DFT results

Task: estimate the PET-OMat-S (machine-learned potential) result for Cu$_{2}$AgB [R3m].
Answer: incompressibility 118 GPa

Task: estimate the r²SCAN+U result for Mn$_{4}$Nb$_{2}$O$_{9}$ [P$\bar{3}$c1].
Answer: incompressibility 155 GPa
Experiment gives it a bulk modulus of 145.9 GPa (powder, high-pressure synchrotron XRD).